Computed values

ordered Na0.5Li0.5BeSb [C2/m] by PET-OMat-S (machine-learned potential) → atomic volume 20 Å³/atom
Mg3Ir2PtIn3 [P-62m] by LDA → atomic volume 17 Å³/atom
Ag2Al [Cmmm], -0.5% uniaxial strain along [010] by SevenNet-l3i5 (machine-learned potential) → atomic volume 17 Å³/atom
Sc3VRu4 [P4/mmm] by HSE06 → atomic volume 15 Å³/atom
Ga(SeH)Se [Pna21] by r2SCAN → atomic volume 23 Å³/atom
IrGe [Pnma] by MACE-MPA-0 (machine-learned potential) → atomic volume 16 Å³/atom; vs expt.: volume 15.37 Å³/atom (diffraction)
Sc2Pt4Ga3 [C2/m] by r2SCAN → atomic volume 17 Å³/atom
Ga2CS [I-42d] by PBEsol (remark: doubtful: two programs disagree under PBEsol) → atomic volume 16 Å³/atom
Pb5CdSn2Te8 [Cm] by r2SCAN → atomic volume 33 Å³/atom
Ca3Y5 [P4/mmm] by r2SCAN → atomic volume 37 Å³/atom
Ag5Br4F2 [C2/m] by r2SCAN+rVV10 → atomic volume 23 Å³/atom
Ba2Sr3Ga4 [P21/c] by r2SCAN → atomic volume 36 Å³/atom
Ba2P [I4/mmm] by PBEsol → atomic volume 34 Å³/atom
Y8Sb3Te4 [C2/m] by r2SCAN+rVV10 → atomic volume 30 Å³/atom
RbKRuO4 [P21/m] by r2SCAN → atomic volume 20 Å³/atom
Y7Pd2Zn [P4/mbm] by r2SCAN → atomic volume 27 Å³/atom